chalcopyrite copper gallium telluride (CuGaTe2); DFT (PBEsol); lowest ω_opt(Γ) (< 0 if imaginary) 54.06 cm^-1; orientation-averaged linear thermal expansion coefficient α_L(300 K) 8.280 ×10⁻⁶ K⁻¹; thermodynamic Grüneisen parameter γ_th at 300 K 0.929; heat capacity at 300 K under constant pressure 96.52 J/(mol K); entropy at 298.15 K 161.08 J/(mol K) [experiment: linear thermal expansion coefficient 6.9 10⁻⁶/K (chalcopyrite, 300 K)]
hexagonal tantalum diboride (TaB2); PET-OMAD-S (machine-learned potential); lowest ω_opt(Γ) (< 0 if imaginary) 388.8 cm^-1; orientation-averaged linear thermal expansion coefficient α_L(300 K) 7.559 ×10⁻⁶ K⁻¹; basal-plane linear expansion coefficient α_⊥ at 300 K -3.169 ×10⁻⁶ K⁻¹; α_c at 300 K 29.02 ×10⁻⁶ K⁻¹; thermodynamic Grüneisen parameter γ_th at 300 K 1.966; heat capacity at 300 K under constant pressure 50.91 J/(mol K) [experiment: linear thermal expansion coefficient 8.5 10⁻⁶/K (mean coefficient, dilatometry), linear thermal expansion coefficient 5.85 10⁻⁶/K (polycrystal, in the basal plane, 298 to 1023 K, high-temperature X-ray diffraction), linear thermal expansion coefficient 7.14 10⁻⁶/K (along c, 300 to 1000 K, X-ray diffraction), heat capacity 48.12 J/(mol K) (AlB2 type)]
NbP [I41md]; DFT (PBEsol); lowest ω_opt(Γ) (< 0 if imaginary) 187.8 cm^-1; orientation-averaged linear thermal expansion coefficient α_L(300 K) 5.209 ×10⁻⁶ K⁻¹; thermodynamic Grüneisen parameter γ_th at 300 K 1.384; heat capacity at 300 K under constant pressure 42.76 J/(mol K); entropy at 298.15 K 41.80 J/(mol K)
antiperovskite Sc3InN [Pm-3m]; DFT (PBEsol); lowest ω_opt(Γ) (< 0 if imaginary) 152.9 cm^-1; orientation-averaged linear thermal expansion coefficient α_L(300 K) 8.415 ×10⁻⁶ K⁻¹; thermodynamic Grüneisen parameter γ_th at 300 K 1.368; heat capacity at 300 K under constant pressure 111.50 J/(mol K); entropy at 298.15 K 127.60 J/(mol K)